Benchmark for gamma-CuI

### LO phonon
| source | value | notes |
|---|---|---|
| B3LYP | 128 cm⁻¹ | calculated |
| r2SCAN meta-GGA | 144 cm⁻¹ | calculated |
| BLYP | 120 cm⁻¹ | calculated |
| revPBE+D3 | 162 cm⁻¹ | calculated |
| PBE+D3 | 155 cm⁻¹ | calculated |
| r²SCAN+rVV10 | 150 cm⁻¹ | calculated |
| HSE06 hybrid DFT | 141 cm⁻¹ | calculated |
| PBE0 | 142 cm⁻¹ | calculated |
| r²SCAN+D4 | 149 cm⁻¹ | calculated |
| DFT-LDA | 165 cm⁻¹ | calculated |
| r²SCAN0 | 145 cm⁻¹ | calculated |
| GGA-PBEsol | 156 cm⁻¹ | calculated |
| GGA-PBE | 138 cm⁻¹ | calculated |
| r²SCANh | 144 cm⁻¹ | calculated |
| expt. | 147 cm⁻¹ | zinc blende, 190 K, Raman |
| expt. | 18.7 meV, or 151 cm⁻¹ | zincblende, 4 K |
| expt. | 18.6 meV, or 150 cm⁻¹ | - |

### Debye temperature
| source | value | notes |
|---|---|---|
| PET-OMat-S (machine-learned potential) | 160.6 K | calculated |
| GGA-PBE | 176.1 K | calculated |
| B3LYP | 174 K | calculated |
| r2SCAN meta-GGA | 184 K | calculated |
| GGA-PBEsol | 186.8 K | calculated |
| HSE06 hybrid DFT | 176 K | calculated |
| revPBE | 174 K | calculated |
| PBE0 | 177 K | calculated |
| OFR2 | 181 K | calculated |
| r²SCAN+D3 | 180 K | calculated |
| DFT-LDA | 194 K | calculated |
| vdW-DF2 | 156 K | calculated |
| HSE06+D3 | 175 K | calculated |
| revPBE+D3 | 166 K | calculated |
| expt. | 165 K | from elastic constants, from the elastic constants measured by Hanson et al. |
| expt. | 168 K | polycrystal, calorimetric, adiabatic calorimetry from 5 K |
| expt. | 181 K | zincblende |
| expt. | 180 K | - |

### Thermal expansion at 300 K
| source | value | notes |
|---|---|---|
| DFT-LDA | 11.51 10⁻⁶/K | calculated |
| GGA-PBEsol | 13.28 10⁻⁶/K | calculated |
| PET-OMAD-S (machine-learned potential) | 13.03 10⁻⁶/K | calculated |
| expt. | 19.2 10⁻⁶/K | - |

### Heat capacity at 300 K
| source | value | notes |
|---|---|---|
| DFT-LDA | 49 J/(K mol CuI) | calculated |
| PET-OMAD-S (machine-learned potential) | 49.28 J/(K mol CuI) | calculated |
| GGA-PBEsol | 49.3 J/(K mol CuI) | calculated |
| expt. | 54.06 J/(mol K) | heat capacity, powder, 298.15 K, low-temperature data of King et al. |
| expt. | 54.18 J/(mol K) | heat capacity, 298 K |

### Lattice constant a
| source | value | notes |
|---|---|---|
| HSE06+D3 | 5.965 Å | calculated |
| vdW-DF3-opt2 | 6.019 Å | calculated |
| SCAN | 6.001 Å | calculated |
| BEEF-vdW | 6.166 Å | calculated |
| GGA-PBEsol | 5.943 Å | calculated |
| r²SCAN+rVV10 | 5.981 Å | calculated |
| r2SCAN meta-GGA | 6.02 Å | calculated |
| GGA-PBE | 6.079 Å | calculated |
| PBE+D3 | 5.971 Å | calculated |
| OFR2 | 5.947 Å | calculated |
| PBE0 | 6.09 Å | calculated |
| DFT-LDA | 5.864 Å | calculated |
| BLYP | 6.251 Å | calculated |
| HSE06 hybrid DFT | 6.094 Å | calculated |
| expt. | 6.054 Å | diffraction |

### C11
| source | value | notes |
|---|---|---|
| r²SCAN+rVV10 | 59.2 GPa | calculated |
| BLYP | 41.4 GPa | calculated |
| rev-vdW-DF2 | 53.3 GPa | calculated |
| rVV10 | 51.9 GPa | calculated |
| B3LYP | 42.3 GPa | calculated |
| GGA-PBEsol | 62.02 GPa | calculated |
| revTPSS | 54.4 GPa | calculated |
| HSE06 hybrid DFT | 47.9 GPa | calculated |
| PET-OMAD-S (machine-learned potential) | 60.06 GPa | calculated |
| PBE0 | 48.6 GPa | calculated |
| PW91 | 51.17 GPa | calculated |
| r2SCAN meta-GGA | 55.9 GPa | calculated |
| PBE+D3 | 55.05 GPa | calculated |
| DFT-LDA | 70.9 GPa | calculated |
| expt. | 45.1 GPa | sphalerite |